First-principles data

C6H12N4O8Ge in P-1
functional: MS1
remark: doubtful
directionally averaged hole effective mass (harmonic mean): 6.273 mₑ

cubic La2O3(110) on a Sc2Se3(001) substrate
functional: r2SCAN+rVV10
work per unit area to separate the interface into two free surfaces: 1.24 J/m²
shortest interatomic distance across the interface: 1.92 angstrom
potential step due to the interface dipole: -2.22 eV

Au2 Ca2 Zn1 in P4/mbm, (100)-oriented surface, 7.3 Å film
functional: PBEsol+D3
remark: doubtful: it includes the strain energy of another functional's geometry
E_surf: 1.24 J/m²

3C-carborundum in F-43m, Co_i
functional: r2SCAN with HSE06 band edges
unpaired electron number in the q = +3 state: 0.00
unpaired electron number in the q = +1 state: 2
unpaired electron number in the q = 0 state: 1
unpaired electron number in the q = -1 state: 0.00

In1 P3 Si1 in Pnma, mobile electrons
functional: HSE06 + SOC
thermoelectric power at 600 K and a carrier density of 1e+18 cm⁻³: -453 μV/K
thermoelectric power at 600 K and a carrier density of 1e+19 cm⁻³: -393 μV/K
thermoelectric power at 600 K and a carrier density of 1e+20 cm⁻³: -214 μV/K
thermoelectric power at 600 K and a carrier density of 1e+21 cm⁻³: -76 μV/K

Y2Rh2Hg3Zn5 in Pm
functional: r²SCAN
bulk modulus B0: 110 GPa

La2 N1 Te1 in Cccm
functional: HSE06
theoretical direct gap Eg^dir: 0.63 eV

zabuyelite (Li2CO3) in C2/c
functional: DD-r2SCANH
theoretical bandgap energy: 10.31 eV
measured: optical gap = 7.5 eV (roughly, between 7.1 and 7.6 eV by the onset's assumed shape, at 295 K, by reflection electron energy loss spectroscopy)